Computed values

Li3CeBi2 (#164), +1.5% biaxial strain in the (10-10) plane, other dimensions held / PBEsol / mean nearest-neighbour distance: 2.893 Å / shortest Ce–neighbor distance in the first coordination shell: 3.273 Å / longest Ce–X distance (X = first-shell neighbor): 3.785 Å
CaCeCuSe3 (#63) / r²SCAN+rVV10 / Ce 5d electron count per atom (filled states): 1.9 / Ce 4f electron count per atom (filled states): 1.3 / occupied Ce 4f band center relative to the valence band maximum: -0.22 eV / Cu 3d electron count per atom (filled states): 9.7 / occupied Cu 3d band center relative to the valence band maximum: -2.69 eV / Se 4p electron count per atom (filled states): 4.9
Bi3TeS2 (P-3m1) / r²SCAN+rVV10 / K/G: 1.85 / longitudinal wave speed cL: 2.74 km s⁻¹ / shear wave velocity: 1.54 km s⁻¹ / mean acoustic wave velocity: 1.71 km s⁻¹ / Debye temp.: 164 K / minimum lattice thermal conductivity κ_min: 0.33 W m⁻¹ K⁻¹
TiTaAl2 (#65) / PBEsol / vt (polycrystal): 3.118 km s⁻¹ / Debye temperature derived from elastic moduli: 410.6 K
BiAlSbO6 (#163) / r²SCAN (remark: metallic, and in good metals electrons carry most of the heat) / K/G: 1.82 / longitudinal wave speed cL: 6.34 km s⁻¹ / shear wave velocity: 3.57 km s⁻¹ / mean acoustic wave velocity: 3.97 km s⁻¹ / Debye temp.: 517 K / minimum lattice thermal conductivity κ_min: 1.4 W m⁻¹ K⁻¹
C7H6N4O2 (#14) / r²SCAN+rVV10 / N 2p electron count per atom (filled states): 3.4 / occupied N 2p band center relative to the valence band maximum: -4.67 eV
CaAuP (#194), (10-12)-oriented surface, outermost layer AuP, subsurface 2 Ca / r²SCAN / surface energy σ: 0.8 J m-2
MgAgSb (I-4c2) / r²SCAN shifted to the HSE06 gap / calculated blueshift of the absorption onset from the bandgap: 0.45 eV / photon energy at which the direct absorption coefficient reaches 10 μm⁻¹: 1.34 eV / direct absorption coefficient at 589 nm: 42 per μm / limiting efficiency of a 0.5-micrometre-thick solar cell based on the direct absorption spectrum: 3.9 %
HfMnIr2 (#47) / r²SCAN / manganese electric field gradient (Vzz): -0.72 ×10²¹ V/m²
luzonite-type InGa3N4 / r²SCAN / lattice constant a: 4.631 Å / mass density: 6.353 g/cm3 / mean nearest-neighbour distance: 1.989 Å / shortest Ga–neighbor distance in the first coordination shell: 1.970 Å / longest Ga–X distance (X = first-shell neighbor): 1.970 Å
PdV2O6 (C2/c), (021) surface / r²SCAN+U+rVV10 / surface energy σ: 0.6 J m-2
ScPd2Sb (#139), Sb-121 Moessbauer spectrometry / r²SCAN / δIS (Sb, rel. to InSb): 1.95 mm/s / quadrupolar coupling constant at the Sb nucleus: -9.68 mm/s / antimony electric field gradient (Vzz): 22.1 ×10²¹ V/m² / quadrupole asymmetry parameter for antimony: 0.00
Cu2ZnIn2S5 (Cm), N on S's site, site 2a at 0.3 0 0.53 / HSE06 / acceptor ionization energy (0/-): 0.09 eV / (0/-) level's depth below the conduction band minimum: 1.07 eV
nickel germanide (#12) / BEEF-vdW / atomic volume: 14 Å3/atom; vs lab value: NiGe (Pnma): volume 13.40 Å³/atom (diffraction)
Au4Ga2Bi3 (#12) / r²SCAN / Fermi-level density of states g(EF) in the presence of SOC: 0.40 per eV per atom
Ba2SrAl2Sn2 (#71) / r²SCAN / real relative permittivity (n² − k²) at 633 nm: 8.1 / absorptive part ε2 of the complex permittivity for 633 nm light: 16
Na2Co2(C2O4)3·2H2O (#14) / r²SCAN+U+rVV10 / average Na Bader charge: 0.90 e / average Co Bader charge: 1.47 e / average H Bader charge: 0.65 e / average C Bader charge: 1.74 e / average O Bader charge: -1.27 e
Cu2CdGeTe2S2 (C2), N on S's site / r²SCAN with HSE06 band edges / acceptor ionization energy (0/-): 0.04 eV / (0/-) level's depth below the conduction band minimum: 1.01 eV
Nb2FeRuAs2 (#6) / r²SCAN / B0: 199 GPa
Zn7(SO4)2(OH)10 (P-1) / r²SCAN / B0: 66 GPa
Ti2Nb3Al (#164) / r²SCAN / ΔHf: -0.1 eV atom⁻¹
NdIrGe (#62) / r²SCAN / B0: 130 GPa
TeAsCl, neutral Cl vacancy (V_Cl) in a sheet, 36-atom cell / SCAN+rVV10 (remark: doubtful) / EA: 5.4 eV
BaMg3(CO3)4 (R32), Nd on Ba's site / HSE06 (remark: 4f levels left out) / (+/-) level relative to the valence band maximum: 5.12 eV / (+/-) level's depth below the conduction band minimum: 1.69 eV / (-/2-) level relative to the valence band maximum: 5.92 eV / (-/2-) level's depth below the conduction band minimum: 0.90 eV / (2-/3-) level relative to the valence band maximum: 6.34 eV / (2-/3-) level's depth below the conduction band minimum: 0.47 eV
GePb2Si2C4Sn (#1) / AM05+SOC (remark: doubtful: it includes the strain energy of another functional's geometry) / ΔH_mix relative to GeSi4C4Sn (I-4) and GePb4C4Sn (I-4): 25.61 meV/atom
Zr2Pd2Ag (#127) / r²SCAN / modulus of rigidity (G): 44.8 GPa / elastic modulus: 121 GPa / Poisson coefficient: 0.35 / mass density: 8.90 g/cm3 / bulk modulus B: 138 GPa / elastic anisotropy index Aᵁ: 0.24
BaGeAs (#187) / r²SCAN+rVV10 / elastic modulus c11: 66.8 GPa / elastic modulus c12: 55.4 GPa / elastic modulus c13: 25.0 GPa / elastic modulus c33: 74.8 GPa / elastic modulus c44: 27.9 GPa
Ti2MoC (#12) / HSE06 / ΔHf: -0.5 eV atom⁻¹
CoAl2Se4 (#227) / r²SCAN+rVV10 / magnetization M: 0.0 μB/atom
germania (#87) / r²SCAN / electron density-of-states effective mass: 0.35 m₀ / electron effective density of states (Nc) at 300 K: 5.2e+18 cm^-3 / E_CB2 − E_CB1: 2.47 eV / effective mass of holes: 15 m₀ / hole DOS effective mass: 17 m₀ / 300 K effective density of valence-band states NV: 1.7e+21 cm^-3
AgNiSbS3 (#19), Ni-on-Sb antisite defect (Ni_Sb) / HSE06 / acceptor ionization energy (0/-): 0.81 eV / (0/-) level's depth below the conduction band minimum: 0.92 eV
Mg4Pt5Ga (#123) / r²SCAN / L*: 81 / a* coordinate in CIELAB color space: 2 / b* (CIELAB color): 3 / C*: 3